{"compound": "Rh3NiSr2", "space_group": "R-3m", "method": "r2SCAN", "remark": "metallic, and in good metals electrons carry most of the heat", "Pugh ratio (K/G)": 2.78, "longitudinal wave speed cL [km/s]": 4.37, "sound velocity vT (shear mode) [km/s]": 2.16, "average sound speed v_avg [km/s]": 2.42, "Debye temperature TD [K]": 273, "κ_min [W/m·K]": 0.69}
{"compound": "BiInO4", "space_group": "Cmmm", "method": "r2SCAN", "L*": 50, "a*": 1, "b* value": 0.00, "CIELAB chroma": 1}
{"compound": "YFeC2", "space_group": "Amm2", "method": "PBEsol", "atomic volume [Å3/atom]": 11.8}
{"compound": "IrCaF6", "space_group": "C2/m", "method": "r2SCAN+rVV10", "atomic volume [Å3/atom]": 13.3}
{"compound": "Na3YB2O6", "space_group": "P21/c", "method": "r2SCAN", "remark": "without LO-TO splitting", "highest Γ-point phonon frequency [1/cm]": 1387}
{"compound": "TaSn2Se6", "space_group": "C2/m", "method": "r2SCAN+rVV10", "ε2 at 0.5 eV excluding the intraband (Drude) term": 2.4, "ε2 at 0.75 eV excluding the intraband (Drude) term": 3.0, "ε2 at 1 eV excluding the intraband (Drude) term": 5.2, "ε2 at 1.25 eV excluding the intraband (Drude) term": 8.4, "ε2 at 1.5 eV excluding the intraband (Drude) term": 12, "ε2 at 2 eV excluding the intraband (Drude) term": 10}
{"compound": "CoFeB", "space_group": "Pmma", "method": "r2SCAN + SOC", "magnetic anisotropy energy density [MJ/m³]": 0.17, "anisotropy energy E_ani [meV per magnetic atom]": 0.015, "magnetocrystalline anisotropy field μ₀H_A [T]": 0.25, "magnetic hardness parameter κ": 0.27, "upper limit of the energy product [kJ/m³]": 292, "spin magnetisation [T]": 1.71}
{"compound": "C12H16Br2N2Na2O7S2", "space_group": "C2", "method": "r2SCAN+rVV10", "bulk modulus B [GPa]": 13}
{"compound": "AlVNb2B8", "space_group": "P6/mmm", "method": "r2SCAN", "ρλ figure of merit along the worst transport axis [×10⁻¹⁶ Ω m²]": 13.4}
{"compound": "Nb5Si3", "space_group": "Fmmm", "system": "Ti substitutional on Si (10-fold site), substituted fraction x = 1/12", "method": "r2SCAN", "a [Å]": 9.355, "cell length b [Å]": 9.357, "c [Å]": 11.93, "⟨d⟩ from the doped site to its 10 NNs [Å]": 2.830, "change in average atomic volume [%]": 1.331}
{"compound": "AlCu2Ba", "space_group": "R-3m", "method": "r2SCAN", "computed band gap [eV]": 0.00}
{"compound": "Ta3NiB3", "space_group": "Cmcm", "method": "r2SCAN", "rigidity modulus [GPa]": 209, "Young's modulus E [GPa]": 506, "ν": 0.21, "density [g/cm3]": 13.6, "bulk modulus [GPa]": 293, "universal elastic anisotropy (AU)": 0.07}
{"compound": "BiN2F5", "space_group": "Immm", "system": "[010], [100] shear strain component = +2.4%", "method": "G0W0+BSE", "binding energy of the first direct exciton [eV]": 3.547, "lowest optically allowed excitonic transition energy [eV]": 4.183, "refractive index n at 589 nm with electron-hole interaction": 1.458}
{"compound": "Ni2Hf2P3", "space_group": "C2/m", "method": "r2SCAN", "unscreened Drude plasma energy [eV]": 2.65, "minimum Drude plasma frequency over polarization directions [eV]": 2.56, "lowest plasmon excitation energy [eV]": 20.22, "opaque-surface solar absorptance α_sol [%]": 47, "luminous transmittance of a 10 nm thick film [%]": 29, "hyperbolic window width [eV]": 0.00}
{"compound": "VRbCs2OF5", "space_group": "I4mm", "method": "r2SCAN+U", "computed band gap [eV]": 2.33}
{"compound": "HfCs2Cl4Br2", "space_group": "C2/m", "method": "PBEsol", "lowest optical phonon frequency at Γ (imaginary shown as negative) [1/cm]": 33.15, "average high-frequency dielectric constant": 3.253, "static refractive index n(0) averaged over directions": 1.804}
{"compound": "NbRhCoCu", "space_group": "F-43m", "method": "LDA", "formation energy from the elements [eV atom⁻¹]": -0.18}
{"compound": "VSn2BaF8", "space_group": "P-1", "method": "r2SCAN+U shifted to the HSE06 gap", "refractive index at 589 nm in a direction 39° from the a axis": 1.69, "real part of the refractive index at 589 nm with the electric field 43° off the b axis": 1.78, "refractive index approximately perpendicular to (001) at a wavelength of 589 nm": 2.10}
{"compound": "monoclinic KClO3", "method": "optB86b-vdW", "atomic volume [Å3/atom]": 16.9, "observed": "volume = 17.05 Å³/atom (diffraction)"}
{"compound": "MnAs2O6", "space_group": "P-31m", "method": "r2SCAN+U", "vibrational Helmholtz energy A_vib at 50 K [meV atom⁻¹]": 81, "vibrational Helmholtz energy A_vib at 100 K [meV atom⁻¹]": 80, "vibrational Helmholtz energy A_vib at 200 K [meV atom⁻¹]": 74, "vibrational Helmholtz energy A_vib at 298 K [meV atom⁻¹]": 61, "vibrational Helmholtz energy A_vib at 600 K [meV atom⁻¹]": -10, "vibrational Helmholtz energy A_vib at 1000 K [meV atom⁻¹]": -157}
{"compound": "Ti4CuC2Sb", "space_group": "P-6m2", "method": "vdW-DF-cx", "D(E) averaged from about 0.2 eV below to about 0.2 eV above EF [states/eV per atom]": 0.728}
{"compound": "K7SrBi2B15O30", "space_group": "R32", "method": "r2SCAN + SOC", "spin splitting of the valence band [meV]": 0.00, "conduction-band spin splitting [meV]": 0.00, "k-linear conduction-band spin-splitting coefficient [eV Å]": 0.07}
{"compound": "Zn3MgS4", "space_group": "P-43m", "method": "OFR2", "atomic volume [Å3/atom]": 20.0}
{"compound": "PbHf(AsO4)2", "space_group": "C2/m", "method": "r2SCAN shifted to the HSE06 gap", "n (E ∥ b, λ = 589 nm)": 1.85, "refractive index nearly perpendicular to (100) at a wavelength of 589 nm": 1.89, "principal refractive index at 589 nm (axis inclined 7° to c)": 1.92}
{"compound": "Fe2Sr2Ge2C", "space_group": "C2/m", "method": "r2SCAN", "elastic constant C11 [GPa]": 126, "elastic constant C12 [GPa]": 24.8, "elastic constant C13 [GPa]": 11.4, "elastic constant C22 [GPa]": 122, "elastic constant C23 [GPa]": 45.4, "elastic constant C33 [GPa]": 80.9}
{"compound": "(110)-oriented skutterudite Ru4LaSb12 surface", "system": "top layer a half-occupied layer of Sb, then Sb", "method": "r2SCAN", "E_vac − EF [eV]": 4.58}
{"compound": "Zn3Hf2", "space_group": "Cmcm", "method": "r2SCAN", "density [g/cm3]": 10.72, "energy relative to the most stable decomposition products [meV atom⁻¹]": 20, "E_coh per atom [eV atom⁻¹]": 3.70, "density of states at the Fermi level [per eV per atom]": 0.63}
{"compound": "CaThP2O8", "space_group": "P-1", "method": "r2SCAN", "per-atom electron population of the occupied O(2p) states": 5.0, "band center ε_2p − E_VBM of occupied O states [eV]": -2.56}
{"compound": "Co2SrO3", "space_group": "Cmmm", "method": "PBEsol", "remark": "doubtful", "largest single-site spin moment (m_max) [Bohr magnetons]": 1.162}
{"compound": "MgZr5Zn3", "space_group": "P63/mcm", "method": "r2SCAN", "Zr 4d partial density of states at the Fermi level per eV per Zr atom": 0.61, "Zn 3d partial density of states at the Fermi level per eV per Zn atom": 0.012}
{"compound": "Zn2CdAl2", "space_group": "I4/mmm", "method": "r2SCAN", "D(E) averaged from about 0.2 eV below to about 0.2 eV above EF [states/eV per atom]": 0.339, "polarization-averaged intraband plasma energy [eV]": 8.091, "bare in-plane plasma frequency ωp,ab [eV]": 8.874, "⟨ρλ⟩ (orientational average) [10⁻¹⁶ Ω m²]": 9.072, "basal-plane ρλ [10⁻¹⁶ Ω m²]": 7.901, "out-of-plane (c-axis) ρλ product [10⁻¹⁶ Ω m²]": 12.89}
{"compound": "Be3ZnTe4", "space_group": "P-43m", "method": "r2SCAN", "specific heat capacity at room temperature [kJ/(kg K)]": 0.292}